| formula | symmetry | system | functional | remark | result | experiment |
|---|---|---|---|---|---|---|
| NaAg2AlF6 | R-3 | - | r2SCAN meta-GGA | - | average volume per atom 12 Å^3/atom | - |
| Sc3NiSi3 | C2/m | - | DFT (PBE) | - | magnetic moment 0.0 μB per atom | - |
| hcp calcium metal | P63/mmc | started as Cmcm | DFT (PBE) | - | density of states within about 0.2 eV of the Fermi energy 1.237 states/eV per atom; mean Fermi speed 3.327 10⁵ m/s; direction-averaged Drude plasma frequency 3.187 eV; intraband plasma energy for polarisation parallel to the basal plane 2.851 eV; unscreened plasma frequency along c 3.771 eV; direction-averaged resistivity scaling figure of merit (ρ_0λ) 22.18 10⁻¹⁶ Ω m² | - |
| barium carbonate (BaCO3) | R3m | +1.5% uniaxial strain along [0001] | PBE+D3(BJ) | - | calculated min. direct gap 4.676 eV | - |
| lead sulphide (PbS) | P63/mmc | - | PET-OMAD-S (machine-learned potential) | - | average volume per atom 26 Å^3/atom | PbS (Fm-3m): volume 25.98 Å³/atom (200 K, diffraction) |
| VTe2 | - | sheet, two layers, turned 180°, Te over V | DFT-LDA | doubtful | density of states within about 0.2 eV of the Fermi energy 0.566 states/eV per atom; spin polarisation of the electronic states near the Fermi level -10.15 % | - |
| RbMnBi | P4/nmm | - | r2SCAN+rVV10 | - | average volume per atom 33 Å^3/atom | - |
| ZnAlAsTe | Pmn21 | - | r2SCANh | - | calculated bandgap energy 2.2 eV | - |